DFT results

Crystal	Space group	Case	Functional	Remark	Result	observed
AgIr(SO4)2	C2/m	electrons	HSE06+SOC	-	maximum power factor per unit relaxation time (PF/τ) at 300 K 29 ×10¹⁰ W/(m K² s); maximum power factor per unit relaxation time (PF/τ) at 600 K 47 ×10¹⁰ W/(m K² s); maximum power factor per unit relaxation time (PF/τ) at 900 K 55 ×10¹⁰ W/(m K² s)	-
C16H16N2O4Zn	P2/c	-	r²SCAN+rVV10	-	E above hull 174 meV per atom; atomisation energy per atom 4.97 eV/atom; density ρ 1.53 g/cc	-
NbRh4Pt4	I4/mmm	-	DFT (r2SCAN)	-	imaginary part of the interband dielectric function at 0.5 eV 120; imaginary part of the interband dielectric function at 0.75 eV 95; imaginary part of the interband dielectric function at 1 eV 71; imaginary part of the interband dielectric function at 1.25 eV 49; imaginary part of the interband dielectric function at 1.5 eV 38; imaginary part of the interband dielectric function at 2 eV 37	-
LaPt2O4	I4_1/a	-	DFT (r2SCAN)	-	total DOS at the Fermi energy calculated with SOC 0.47 per eV per atom; E_coh (SOC) 5.44 eV/atom	-
PbCdSn2TeSe3	C2	-	DFT (r2SCAN)	-	average volume per atom 28.1 A^3/atom	-
Ag3OsI2F6	C2/m	-	DFT (r2SCAN)	-	E_form -1.35 eV/atom	-
TaCo3Al2	P4/mmm	-	DFT (r2SCAN)	-	average volume per atom 12.1 A^3/atom	-
ordered In0.5Al0.5Sb	P-4m2	hydrogen in an interstitial position (H_i)	r²SCAN+rVV10 with HSE06 band edges	-	(+1/-1) thermodynamic transition level above the valence band edge 0.42 eV; (+1/-1) thermodynamic transition level below the conduction band edge 0.84 eV	-
Nb3Te(100) on top of YScO3(100)	-	-	r²SCAN+rVV10	-	shortest nearest-neighbor distance across the interface 2.12 Å; interfacial dipole 0.96 eV	-
Li3Sc2PuTe6	C2/m	-	r²SCAN+rVV10	-	E above hull 20 meV per atom; atomisation energy per atom 4.02 eV/atom; density ρ 5.73 g/cc; formation energy with SOC -1.338 eV/atom	-
Co(C4H6N8)(N3)2	P-1	-	r²SCAN+rVV10	-	CBM effective mass 38.00 m0	-
monoclinic gadolinium molybdate	-	neutral gadolinium monovacancy (V_Gd), gadolinium-rich environment	DFT (r2SCAN)	-	formation enthalpy 14.65 eV	-
NbPt2	I4/mmm	-	PET-MAD-S 1.6 (machine-learned potential)	-	polycrystalline shear modulus in the Voigt-Reuss-Hill approximation 41.63 GPa; Hill Young's modulus EH 117.2 GPa; elastic stiffness coefficient c11 232.7 GPa; elastic stiffness coefficient c12 230.7 GPa; elastic stiffness coefficient c13 156.2 GPa; elastic stiffness coefficient c33 362.5 GPa	-
beta-gallium oxyhydroxide	Pmn2_1	-	hybrid DFT (HSE06)	-	computed Eg^dir 5.20 eV; computed band gap with SOC 5.20 eV; density ρ 5.39 g/cc; E_hull (compound itself excluded from the hull) 20 meV per atom	GaO(OH) (Pnma): band gap = 4.9 eV (nanostructure, UV-vis absorption); GaO(OH) (α, orthorhombic, Pnma): optical gap = 5.27 eV (direct allowed, sol-gel film on quartz annealed at 300 C, UV-VIS absorption); GaO(OH) (phase not stated): density = 5.23 g/cm³ (orthorhombic)
InSiPS2	P21212	-	r²SCAN+rVV10	-	net magnetization 0.00 Bohr magnetons per atom	-
C6H17SbN2O5	P-1	on the lattice of C6H17AsN2O5	ωB97X	-	computed bandgap 9.11 eV	-
BaNi2InSn	P4/nmm	-	DFT (r2SCAN)	-	real part of the dielectric constant at a wavelength of 633 nm -5.8; ε″(633 nm) 13	-
lutetium pyrogermanate	C2/m	-	DFT (r2SCAN)	-	Vzz at the Lu nucleus 17.0 ×10²¹ V/m²; Lu-site field-gradient asymmetry parameter 0.86; modulus of the lutetium nuclear quadrupole coupling e²Qq/h 1439 MHz; highest-frequency Lu NQR line 284 MHz; Vzz at the Ge nucleus 5.92 ×10²¹ V/m²; Ge-site field-gradient asymmetry parameter 0.22	-
CuScS2	Pnma	-	DFT (r2SCAN)	-	modulus of the scandium nuclear quadrupole coupling e²Qq/h 1.85 MHz; highest-frequency Sc NQR line 0.386 MHz	-
AlVO4	P-1	-	hybrid DFT (HSE06)	-	computed bandgap 4.72 eV	-
Tl2CuHgI6	C2/m	-	r²SCAN+rVV10 shifted to the HSE06 gap	-	refractive index at 589 nm for light polarized at 32° to b 1.96; refractive index at 33° from [001] at a wavelength of 589 nm 2.15; refractive index n for 589 nm light polarised nearly normal to the b–c plane 2.68	-
BaNd2CoO5	Immm	-	r²SCAN+U shifted to the HSE06 gap	-	n(0) 2.06; electronic part of the relative permittivity (εel) 4.25; index of refraction at 589 nm 2.11; birefringence in the long-wavelength limit 0.030; optical birefringence at 589 nm 0.036; reciprocal dispersive power 30	-
In3AlNSb3	P3m1	-	MACE-MPA-0 (machine-learned potential)	-	lowest optical phonon frequency at Γ (imaginary shown as negative) 24.30 cm-1	-
lithium thiophosphate	Pmn2_1	(100) surface, terminated by Li over S, from the bulk band edges	DFT (r2SCAN)	-	surface electron affinity (EA) 2.34 eV	-
Sc2GaF9	P-3m1	-	DFT (r2SCAN)	-	Vzz at the Sc nucleus -0.20 ×10²¹ V/m²; Sc-site field-gradient asymmetry parameter 0.00; modulus of the scandium nuclear quadrupole coupling e²Qq/h 1.07 MHz; highest-frequency Sc NQR line 0.230 MHz; Vzz at the Ga nucleus 0.27 ×10²¹ V/m²; Ga-site field-gradient asymmetry parameter 0.00	-
Sr2Ni3PdGe4	P-4m2	-	DFT (r2SCAN)	-	Vzz at the Sr nucleus 0.98 ×10²¹ V/m²; Sr-site field-gradient asymmetry parameter 0.09; modulus of the strontium nuclear quadrupole coupling e²Qq/h 7.21 MHz; highest-frequency Sr NQR line 1.20 MHz; Vzz at the Pd nucleus 4.98 ×10²¹ V/m²; Pd-site field-gradient asymmetry parameter 0.00	-
Cu2MnGeTe2S2	C2	for T = 300 K	DFT (r2SCAN)	-	grain-interior phonon thermal conductivity parallel to a at 100 nm grain size 2.2 W m-1 K-1; κL ∥ b (within one 100 nm grain) 2.3 W m-1 K-1; c-axis lattice thermal conductivity of a single 100 nm grain 2.4 W m-1 K-1	-
Zn2SnSeS3	Cm	-	DFT (PBEsol)	-	polycrystalline longitudinal elastic wave velocity vl 3.947 km/s; polycrystalline transverse sound velocity 2.277 km/s; elastic-constant Debye temperature TD 266.2 K	-
Cu3Te2S	Cmcm	-	DFT (r2SCAN)	-	plasma frequency 3.02 eV; RMS Fermi velocity 4.87 ×10⁵ m/s; product of resistivity and mean free path 27.2 ×10⁻¹⁶ Ω m²; lowest free-carrier plasma energy 1.65 eV; max. plasma freq. 4.04 eV; ρ × λ (best axis) 15.7 ×10⁻¹⁶ Ω m²	-
PdAl2	Fm-3m	-	DFT (r2SCAN)	-	average interband dielectric loss factor ε″ over the 800–2500 nm band 15	-
Zr6CoZn	I4/mmm	-	DFT (r2SCAN)	-	L* 80; a* 2; b* coordinate in CIELAB colour space 3; CIELAB chroma C* 4	-
NdSe(100) on top of ZnTe(100)	-	-	r²SCAN+rVV10	this method failed a lab check: work of separation	ideal work of separation (W_sep) 0.96 J m⁻²	-